First-principles data

Ca3N2 (calcium nitride) in C2/m, No. 12, temperature: 300 by Boltzmann equation in r²SCAN → average κ_L at 300 K (BTE, r2SCAN) 2.97 W m-1 K-1, smallest principal value of the lattice thermal conductivity tensor at 300 K from the Boltzmann transport equation with r²SCAN 2.33 W m-1 K-1, max/min LTC anisotropy at 300 K (DFT-r2SCAN + BTE) 1.53, average frequency-normalised phonon broadening at 300 K at the r2SCAN level 4.2 %, relative coherence contribution to the lattice thermal conductivity at 300 K (r2SCAN) 24 %
SiTe (silicon monotelluride) in P-3m1, No. 164, temperature: 300 by Boltzmann equation in r²SCAN+rVV10 (remark: without scattering by electrons; metallic, and in good metals electrons carry most of the heat; the lattice part leaves out scattering by electrons, so may be too high) → average κ_L at 300 K (BTE, r2SCAN) 3.88 W m-1 K-1, smallest principal value of the lattice thermal conductivity tensor at 300 K from the Boltzmann transport equation with r²SCAN 0.73 W m-1 K-1, κ_L,max/κ_L,min (r2SCAN+vdW, 300 K) 7.51
Ca2 O8 Pt3 in R-3m, No. 166, temperature: 300 by Boltzmann equation in r²SCAN → average κ_L at 300 K (BTE, r2SCAN) 26.97 W m-1 K-1, smallest principal value of the lattice thermal conductivity tensor at 300 K from the Boltzmann transport equation with r²SCAN 16.06 W m-1 K-1, max/min LTC anisotropy at 300 K (DFT-r2SCAN + BTE) 2.02, mean relative spectral width of the phonon modes at 300 K from Boltzmann transport theory at the r²SCAN level 0.60 %, fractional contribution of intermode tunnelling to κ_ph at T = 300 K from the phonon Boltzmann equation in r2SCAN 1.00 %
ZnAs (zinc monoarsenide) in Pbca, No. 61, temperature: 300 by Boltzmann equation in r²SCAN+rVV10 → average κ_L at 300 K (BTE, r2SCAN) 3.63 W m-1 K-1, smallest principal value of the lattice thermal conductivity tensor at 300 K from the Boltzmann transport equation with r²SCAN 3.19 W m-1 K-1, max/min LTC anisotropy at 300 K (DFT-r2SCAN + BTE) 1.24, mean relative spectral width of the phonon modes at 300 K from Boltzmann transport theory at the r²SCAN level 3.60 %, fractional contribution of intermode tunnelling to κ_ph at T = 300 K from the phonon Boltzmann equation in r2SCAN 6.00 %; vs experiment: thermal conductivity 2 W/(m K) (295 K, total conductivity measured at 2-400 K)